Calculated properties

rhombohedral I2SYb2 in R-3m was studied in HSE06 hybrid DFT, where its computed E_g equals 1.76 eV.
Within r2SCAN meta-GGA, Cd2Be3Te5 in I-4m2 is found to have a computed E_g of 2.17 eV.
C24H20ClNO2S2 in P-1 was studied in HSE06+D3(BJ), where its computed E_g equals 1.31 eV.
tetragonal GeMg2P4Si in I-4 was studied in SCAN0, where its computed E_g equals 2.89 eV.
Within HSE06 hybrid DFT, monoclinic AgSb2Sr2 in C2/m is found to have a computed E_g of 0.00 eV.
Within PBEsol+D3(BJ), SnO2 in Fm-3m (on the lattice of PbO2) is found to have a computed E_g of 0.00 eV. In experiments on unstrained SnO2 (P42/mnm), the band gap is 3.5 eV (approximate).
Within HSE06 hybrid DFT, tetragonal AgS8Y5 in I-4 is found to have a computed E_g of 2.56 eV.
Within HSE12, the (10-10) surface of Sc2Ni3Si in P63/mmc (12.8 Å film) is found to have a computed E_g of 0.00 eV.
tetragonal Al4CuPt2 in I4/mmm (on the lattice of Co2CuAl4) was studied in HSE06 hybrid DFT, where its computed E_g equals 0.00 eV.
orthorhombic FInO in Pmn2_1 was studied in HSE06 hybrid DFT, where its computed E_g equals 2.91 eV.
half-Heusler NiSbY was studied in HSE06 hybrid DFT, where its computed E_g equals 0.45 eV.
monoclinic AgMg11Sr in C2/m was studied in r2SCAN meta-GGA, where its computed E_g equals 0.00 eV.
Within r2SCAN meta-GGA, monoclinic Ag3F7Ru in Cm is found to have a computed E_g of 0.96 eV.
Within B3LYP, Ag2CaSiS4 in Pmn21 is found to have a computed E_g of 3.35 eV.
delafossite AgAlO2 in R-3m (-1.5% biaxial strain in the (10-10) plane) was studied in evGW0@PBEsol, where its computed E_g equals 2.85 eV. In experiments on unstrained AgAlO2 (R-3m), the optical gap is 3.6 eV (powder, diffuse reflectance).
MnPS3 in C2/m (on the r2SCAN+rVV10 structure) was studied in r2SCAN0, where its computed E_g equals 4.02 eV. In experiments on it, the band gap is 3.0 eV (monoclinic).
Within TASK, a (110)-oriented surface of tetragonal AgC2Na in P4/mmm (13.1 Å film) is found to have a computed E_g of 2.67 eV.
Within HSE06 hybrid DFT, monoclinic Cl6MnSr in C2/c is found to have a computed E_g of 1.89 eV.
Within HSE06 hybrid DFT, monoclinic GePdPt2 in C2/m is found to have a computed E_g of 0.00 eV.
tetragonal Be2CdHgSe4 in I-42m was studied in HSEsol, where its computed E_g equals 1.97 eV.
Within MS2, rhombohedral FeMn3Mo2 in R-3m is found to have a computed E_g of 0.00 eV.
Within HSE06 hybrid DFT, CoF2 in Pbcn is found to have a computed E_g of 4.99 eV.
Within r2SCAN meta-GGA, rhombohedral Cr2NZn in R3m is found to have a computed E_g of 0.00 eV.
Within DFT-LDA, Al2PAs in R3m (-2.4% biaxial strain in the (10-10) plane, other dimensions held) is found to have a computed E_g of 1.11 eV.
A (010)-oriented surface of orthorhombic AgAl2SiSr in Imm2 (6.6 Å film) was studied in HSE12s, where its computed E_g equals 0.00 eV.
Within HSE06 hybrid DFT, rhombohedral AlBa2S6Ta in R-3m is found to have a computed E_g of 1.22 eV.
monoclinic MoNaO6P in P2_1/c was studied in r2SCAN meta-GGA, where its computed E_g equals 2.98 eV.
Within DFT (PBEsol), TaNb2Co8Al in R3m (+1% uniaxial strain along [0001]) is found to have a computed E_g of 0.00 eV.
monoclinic GaNi2 in C2/m was studied in r2SCAN meta-GGA, where its computed E_g equals 0.00 eV.
Cu2RhTe4 in Imma was studied in HSE06 hybrid DFT, where its computed E_g equals 0.00 eV.
monoclinic Ca2N4NpY in P2/m was studied in HSE06 hybrid DFT, where its computed E_g equals 1.72 eV.
monoclinic FeK2O6Pt2 in C2/m was studied in r2SCAN+U, where its computed E_g equals 1.11 eV.